First-principles data

Fe5SiB2 [I4/mcm]
functional: r2SCAN
largest local moment: 2.57 μB
volume magnetization μ0M: 1.66 T
absolute DOS spin polarization at EF: 38 %
FM stabilisation energy against the most favourable competing order: 32 meV per magnetic atom
measured: saturation moment per atom = 1.169 μB (tetragonal Cr5B3-type, powder, 10 K, M(H) magnetisation)

Ba2MnTiO6 [R-3m]
functional: r2SCAN+U
largest local moment: 2.65 μB
volume magnetization μ0M: 0.00 T
FM stabilisation energy against the most favourable competing order: -6 meV per magnetic atom

CuFe3O5 [P-62m]
functional: r2SCAN+U
largest local moment: 3.73 μB
volume magnetization μ0M: 0.00 T

CoRhIn2 [Fm-3m]
functional: r2SCAN
largest local moment: 1.54 μB
volume magnetization μ0M: 0.00 T
absolute DOS spin polarization at EF: 0.00 %
FM stabilisation energy against the most favourable competing order: -72 meV per magnetic atom

YFe8In4 [I4/mmm]
functional: r2SCAN
largest local moment: 3.07 μB
volume magnetization μ0M: 1.18 T
absolute DOS spin polarization at EF: 20 %
FM stabilisation energy against the most favourable competing order: 169 meV per magnetic atom

KCrO2 [R-3m]
functional: r2SCAN+U
largest local moment: 2.49 μB
volume magnetization μ0M: 0.00 T
FM stabilisation energy against the most favourable competing order: -2 meV per magnetic atom

Ba2Ti3Sb4 [Ibam]
functional: r2SCAN
largest local moment: 1.13 μB
volume magnetization μ0M: 0.16 T
absolute DOS spin polarization at EF: 98 %
FM stabilisation energy against the most favourable competing order: 5 meV per magnetic atom

Ni2Pd3 [R-3m]
functional: PBEsol
largest local moment: 0.87 μB
volume magnetization μ0M: 0.44 T
absolute DOS spin polarization at EF: 78 %
FM stabilisation energy against the most favourable competing order: 16 meV per magnetic atom

In2VO5 [Pnma]
functional: r2SCAN
remark: the magnetic order is undecided
largest local moment: 0.77 μB
volume magnetization μ0M: 0.12 T
FM stabilisation energy against the most favourable competing order: 4 meV per magnetic atom

Li5Ti3O8 [R-3m]
functional: r2SCAN
remark: the magnetic order is undecided
largest local moment: 0.22 μB
volume magnetization μ0M: 0.00 T
absolute DOS spin polarization at EF: 0.00 %
FM stabilisation energy against the most favourable competing order: -2 meV per magnetic atom

Ti12Fe12N5 [F-43m]
functional: r2SCAN
largest local moment: 2.57 μB
volume magnetization μ0M: 0.74 T
absolute DOS spin polarization at EF: 10 %
FM stabilisation energy against the most favourable competing order: 94 meV per magnetic atom

Sr12Mn6O23 [P-1]
functional: r2SCAN+U
remark: the magnetic order is undecided
largest local moment: 3.16 μB
volume magnetization μ0M: 0.00 T
FM stabilisation energy against the most favourable competing order: -17 meV per magnetic atom

La2FeTe4 [P21/m]
functional: r2SCAN+rVV10
remark: the magnetic order is undecided
largest local moment: 2.87 μB
volume magnetization μ0M: 0.17 T
absolute DOS spin polarization at EF: 18 %
FM stabilisation energy against the most favourable competing order: 0.0 meV per magnetic atom

U2TiC2 [Cmcm]
functional: r2SCAN
largest local moment: 0.40 μB
volume magnetization μ0M: 0.00 T
absolute DOS spin polarization at EF: 0.00 %

MnPd4 [Cmmm]
functional: r2SCAN
largest local moment: 4.17 μB
volume magnetization μ0M: 0.83 T
absolute DOS spin polarization at EF: 35 %
FM stabilisation energy against the most favourable competing order: 13 meV per magnetic atom

Ti2Mn4NiAl3 [R-3m]
functional: PBEsol
remark: the magnetic order is undecided
largest local moment: 1.50 μB
volume magnetization μ0M: 0.46 T
absolute DOS spin polarization at EF: 86 %
FM stabilisation energy against the most favourable competing order: 3 meV per magnetic atom

RbCuCoO2 [P21]
functional: r2SCAN+U
largest local moment: 2.35 μB
volume magnetization μ0M: 0.00 T
FM stabilisation energy against the most favourable competing order: -55 meV per magnetic atom

La2FeO5 [Pnma]
functional: r2SCAN+U
remark: the magnetic order is undecided
largest local moment: 3.24 μB
volume magnetization μ0M: 0.38 T
absolute DOS spin polarization at EF: 100 %
FM stabilisation energy against the most favourable competing order: 1 meV per magnetic atom

CoInTeO5 [P21/c]
functional: r2SCAN+U+rVV10
largest local moment: 2.59 μB
FM stabilisation energy against the most favourable competing order: -6 meV per magnetic atom

vanadium(III) oxyhydroxide (VO(OH)) [Pc]
functional: r2SCAN+U
largest local moment: 1.50 μB
volume magnetization μ0M: 0.00 T
FM stabilisation energy against the most favourable competing order: -13 meV per magnetic atom

Hf2ReMn3 [P63/mmc]
functional: r2SCAN
largest local moment: 2.76 μB
volume magnetization μ0M: 0.00 T
absolute DOS spin polarization at EF: 0.00 %
FM stabilisation energy against the most favourable competing order: -119 meV per magnetic atom

Ce2Cl4F [Ama2]
functional: r2SCAN+U
largest local moment: 1.12 μB
volume magnetization μ0M: 0.00 T

Er2MnAl3 [R-3m]
functional: r2SCAN
remark: 4f moments left out
largest local moment: 3.64 μB
volume magnetization μ0M: 0.35 T
absolute DOS spin polarization at EF: 31 %
FM stabilisation energy against the most favourable competing order: 6 meV per magnetic atom

CoNiGe [P63/mmc]
functional: r2SCAN
largest local moment: 1.08 μB
volume magnetization μ0M: 0.00 T
absolute DOS spin polarization at EF: 0.00 %
FM stabilisation energy against the most favourable competing order: -24 meV per magnetic atom

Cr2O3 [Ia-3]
functional: r2SCAN+U
largest local moment: 2.49 μB
volume magnetization μ0M: 1.39 T
FM stabilisation energy against the most favourable competing order: 4.9 meV per magnetic atom
measured: Cr2O3 (corundum, R-3c): ordered moment = 2.76 μB (for Cr)

Mn4FeGa [Cm]
functional: r2SCAN
largest local moment: 3.56 μB
volume magnetization μ0M: 0.00 T
absolute DOS spin polarization at EF: 0.00 %
FM stabilisation energy against the most favourable competing order: -84 meV per magnetic atom

La9Ni5O19 [Imma]
functional: r2SCAN
largest local moment: 1.49 μB
volume magnetization μ0M: 0.00 T
absolute DOS spin polarization at EF: 0.00 %
FM stabilisation energy against the most favourable competing order: -70 meV per magnetic atom

HfMnSn2 [Cm]
functional: r2SCAN
remark: the magnetic order is undecided
largest local moment: 3.81 μB
volume magnetization μ0M: 0.48 T
absolute DOS spin polarization at EF: 15 %
FM stabilisation energy against the most favourable competing order: 0.0 meV per magnetic atom

Ce3Au2Sb3 [P63/mmc]
functional: r2SCAN
largest local moment: 1.07 μB
volume magnetization μ0M: 0.05 T
absolute DOS spin polarization at EF: 35 %
FM stabilisation energy against the most favourable competing order: -26 meV per magnetic atom

Hf7Sn8RuF48 [I4/mmm]
functional: r2SCAN0
remark: the magnetic order is undecided
largest local moment: 1.19 μB
volume magnetization μ0M: 0.02 T

ThFe2Si [Cmcm]
functional: r2SCAN+rVV10
remark: the magnetic order is undecided
largest local moment: 2.18 μB
volume magnetization μ0M: 0.00 T
absolute DOS spin polarization at EF: 0.00 %

PdIn26N27 [F-43m]
functional: HSE06
remark: the magnetic order is undecided
largest local moment: 1.22 μB
volume magnetization μ0M: 0.04 T